Computed values

La₂ON [R3̄m]
functional: r²SCAN
interband contribution to ε2 at 3 eV: 1.8
interband contribution to ε2 at 5 eV: 2.6

ε-InSe
functional: r2SCAN with spin–orbit coupling
remark: The undoped crystal's own electrons and holes change the coefficient by 10 μV/K or more up to 10¹⁸ per cm³ at 900 K, and the second set's often at heavier doping and lower temperature too. Those values hang on the gap, and on giving electrons and holes the same relaxation time. r2SCAN usually makes a gap too narrow. HSE06 gives these bands a gap of 1.13 eV
carrier concentration n = p in the undoped material at 600 K: 4.2e+15 cm^-3
carrier concentration n = p in the undoped material at 900 K: 1.2e+17 cm^-3

CaEuO(BO₃) [Pnma]
functional: r²SCAN
distance to the convex hull: 0.0 meV/atom
energy of cohesion: 6.23 eV/atom
density ρ: 4.73 g/cm³

K₂PuF₇ [C2/c]
functional: HSE
calculated min. direct gap: 3.21 eV

hexagonal GdCl₃
functional: r2SCAN shifted to the HSE06 gap
refractive index at 589 nm (E ⊥ c): 1.88
index of refraction along c at a wavelength of 589 nm: 1.93

CoAlO3 [R-3], at 300 K
functional: r2SCAN+U
grain-interior phonon thermal conductivity parallel to a at 100 nm grain size: 23 W m-1 K-1
lattice contribution to the thermal conductivity along b within one grain of size 100 nm: 23 W m-1 K-1
lattice thermal conductivity along the c axis within a single 100 nm grain: 20 W m-1 K-1

Ba4US6 [R-3c]
functional: r2SCAN+rVV10
distance to the convex hull: 0.0 meV/atom
energy of cohesion: 5.34 eV/atom
density ρ: 4.98 g/cm³
formation energy with SOC: -2.308 eV/atom

Cs₂LiIrH₆ [P3̄m1]
functional: r²SCAN
energy separation between the two highest valence bands: 0.00 eV

Ba₃Pt₂In₉ [Immm]
functional: r²SCAN
number of electrons in occupied 5p states per Ba atom: 5.9
occupied Ba 5p band centre relative to EF: -13.85 eV
number of electrons in occupied 5d states per Pt atom: 9.2
occupied Pt 5d band centre relative to EF: -2.96 eV
number of electrons in occupied 5s states per In atom: 1.2
occupied In 5s band centre relative to EF: -5.59 eV

beta′-CuZn
functional: r²SCAN
ρ(300 K) for 8 nm × 8 nm wire from r2SCAN: 11.3 μΩ-cm

V₂Ru₃Ge₂ [R3m]
functional: GGA-PBEsol
E_f: -0.3 eV/atom

Bi₂(SeO₃)₂(SeO₄) [C2/c], (310) slab
functional: r2SCAN+rVV10
surface energy per unit area: 0.4 J m-2

BaCuSiTe₃ [Pc]
functional: perturbation theory (r2SCAN)
electronic dielectric constant supplied to AMSET: 8.0

YCuAl [P-62m]
functional: r²SCAN
energy below which phonons contribute half of the electrical resistivity at 77 K: 14 meV

Ta₂O₅ [Pmmn], external pressure of 20 GPa
functional: HSE
length of lattice vector a: 3.739 Å
cell parameter along the b axis: 12.69 Å
c: 3.776 Å
density ρ: 8.190 g/cm³
average nearest-neighbor distance ⟨dNN⟩: 1.885 Å
shortest Ta nearest-neighbour distance: 1.854 Å
measured: Ta2O5 (phase not stated) at ambient pressure: density = 8.2 g/cm³ (given as specific gravity)

BaZrN2 [P4/nmm], La on Ba's site, in the growth that favours it most
functional: r2SCAN with HSE06 band edges
remark: further charges may be stable
formation energy E_f of the defect with charge +1 for a Fermi level at the top of the valence band: -1.77 eV

COSe [R3m]
functional: PBEsol+D3(BJ)
calculated minimum direct band gap: 3.744 eV

In2Al2PSb3 [P3m1]
functional: HSE
remark: doubtful: it includes the strain energy of another functional's geometry
E_f: -0.2 eV/atom

Rh(001) bonded to rutile-type ZnF₂(110)
functional: r2SCAN+rVV10
remark: this method failed a lab check: a work of adhesion's change between two substrates
reversible work per unit area to separate the interface into two free surfaces: 0.940 J m-2
adhesion energy Wad (capped at twice the metal's surface energy): 0.937 J m-2
θc: 134 deg

Rb₃CrO₃F₃ [R3], at the lattice parameters of Rb₃MoO₃F₃
functional: GGA-PBEsol
remark: without LO-TO splitting
highest phonon wavenumber at q = 0 (without LO–TO splitting): 885 cm⁻¹

Ag₃Ni₂RhO₆ [C2/m]
functional: r2SCAN+U
E_f: -0.8 eV/atom

Sr₂Pd₃Ge [R3̄m]
functional: r²SCAN
Sr 4d contribution to N(EF) in states per eV per Sr atom: 0.40
Pd 4d contribution to N(EF) in states per eV per Pd atom: 0.22
Ge 4s contribution to N(EF) in states per eV per Ge atom: 0.13
Ge 4p contribution to N(EF) in states per eV per Ge atom: 0.32

Cu2BeSiS4 [I-42m], holes
functional: r2SCAN with spin–orbit coupling
peak τ-scaled power factor σS²/τ at 300 K: 9.8 ×10¹⁰ W/(m K² s)
peak τ-scaled power factor σS²/τ at 600 K: 35 ×10¹⁰ W/(m K² s)
peak τ-scaled power factor σS²/τ at 900 K: 55 ×10¹⁰ W/(m K² s)

WMoRh6 [P-6m2]
functional: r²SCAN
calculated band-gap energy: 0.0 eV

Mn₂Ta₉S₆ [P6̄2m]
functional: r²SCAN
volume per atom: 18 Å^3/atom

BeTe [P42/mnm]
functional: r2SCAN with spin–orbit coupling
spin-splitting energy ΔE (VB): 0.00 meV
valence-band spin-splitting coefficient α: 0.00 eV Å
magnitude of the conduction-band spin splitting: 0.00 meV
conduction-band spin-splitting coefficient α: 0.00 eV Å

RbTl₂InBr₄ [P2/m]
functional: r2SCAN+rVV10 shifted to the HSE06 gap
refractive index in the long-wavelength limit: 2.10
electronic contribution to the dielectric constant: 4.39
589 nm refractive index: 2.23
double refraction at long wavelengths: 0.004
Δn at 589 nm: 0.004
threshold energy for direct absorption of 1 per micrometer: 2.59 eV

AgNbO₃/BaTi₀.₅Hf₀.₅O₃ interface on a (001) KNbO₃ substrate
functional: a dielectric-dependent hybrid with spin–orbit coupling
VBO (first layer − the second layer): 0.904 eV
calculated bandgap of the first layer: 2.237 eV
calculated bandgap of the second layer: 4.250 eV

stannite-type Cu₂FeSnSe₄(110) surface, terminated by a half-occupied layer of Se over 2 Cu, from the bulk band edges
functional: HSE
valence band maximum below the vacuum level: 5.8 eV

In₂Te₃ [I4₁md]
functional: r2SCAN+rVV10
volume per atom: 40 Å^3/atom
measured: In2Te3 (F-43m): volume = 35.18 Å³/atom (diffraction)

Mg₂Cu₂Ge [C2/c]
functional: r²SCAN
real part of the dielectric constant at a wavelength of 633 nm: -2.8
imaginary permittivity ε″ at 633 nm: 20

Na4Ge2S5 [P-1]
functional: HSE
calculated band-gap energy: 3.3 eV